DFT results

Q: What does r2SCAN give for Zr2Si [I4/mcm]?
A: The lattice constant a is 6.632 Å and the lattice constant c is 5.291 Å.
As measured, Zr2Si (I4/mcm) has a = 6.612 Å (tetragonal).

Task: estimate the AM05 result for cubic Laves phase YbAl2.
Answer: lattice constant a 7.780 Å
Experiment gives YbAl2 (Fd-3m) a = 7.877 Å (Cu2Mg type).

Task: estimate the r²SCAN+D3(BJ) result for HfZrSe2Te2 [C2/m] (-1.6% biaxial strain in the (100) plane).
Answer: lattice constant a 14.67 Å, lattice constant b 3.810 Å, lattice constant c 6.588 Å, density 6.782 g/cm³, mean distance to the nearest neighbour 2.730 Å and shortest distance from Hf to its first shell of neighbours 2.657 Å

Task: estimate the r2SCAN result for ZrNiCuAl [P-3m1].
Answer: lattice constant a 4.140 Å, lattice constant c 8.021 Å, density 6.707 g/cm³, mean distance to the nearest neighbour 2.513 Å and mean distance from Zr to its 14 nearest neighbours 2.893 Å

Task: estimate the PBEsol result for a (101) surface slab of PdAuAl4 (≈14-Å-thick layer, film plane {111} in the underlying cubic frame).
Answer: lattice constant a 4.181 Å, lattice constant b 7.327 Å, mean distance to the nearest neighbour 2.530 Å and height between the outermost atoms 11.58 Å

Task: estimate the r2SCAN result for eta-AuSn4 [Ccce].
Answer: lattice constant a 6.492 Å, lattice constant b 12.04 Å, lattice constant c 6.536 Å, density 8.737 g/cm³, mean distance to the nearest neighbour 2.892 Å and shortest distance from Sn to its first shell of neighbours 2.892 Å
Experimentally, AuSn4 (Ccce) has a = 6.516 Å (298 K, Bond X-ray diffractometry, on the paper's own axes). Experimentally, AuSn4 (η, PtSn4 type, Aea2) has a density of 9.2 g/cm³.

Task: estimate the B3LYP result for B2 HfRu.
Answer: lattice constant a 3.263 Å
As measured, it has a = 3.233 Å (diffraction).

Task: estimate the r2SCAN result for Si on the Bi site (Si_Bi) in Ba2In2Bi2P [C2/m] (1 out of 8).
Answer: lattice constant a 13.15 Å, lattice constant b 4.349 Å, lattice constant c 8.591 Å, mean distance from the doped site to its 5 nearest neighbours 3.050 Å and change in volume per atom -1.802 %

Q: What does PBEsol give for kesterite Cu2ZnGeS4 [I-4]?
A: The lattice constant a is 5.268 Å and the lattice constant c is 10.485 Å.
In experiments on it, a = 5.342, c = 10.51 Å (X-ray diffraction).

Q: What does r2SCAN give for ZrCoGe [Pnma]?
A: The lattice constant a is 6.543 Å, the lattice constant b is 3.923 Å, the lattice constant c is 7.173 Å, the density is 8.037 g/cm³, the mean distance to the nearest neighbour is 2.502 Å and the mean distance from Co to its 4 nearest neighbours is 2.420 Å.

Task: estimate the r2SCAN result for Sr2CrNbO6 [C2/m] (remark: not the ground state).
Answer: lattice constant a 9.647 Å, lattice constant b 5.568 Å and lattice constant c 5.589 Å

Q: What does r2SCAN give for Al substituting for Si (site 2 of 3) in Ru7Ge2Si5 [P4/mmm] (10% Al)?
A: The lattice constant a is 2.938 Å, the lattice constant c is 20.67 Å, the mean distance from the doped site to its 8 nearest neighbours is 2.560 Å and the change in volume per atom is 0.115 %.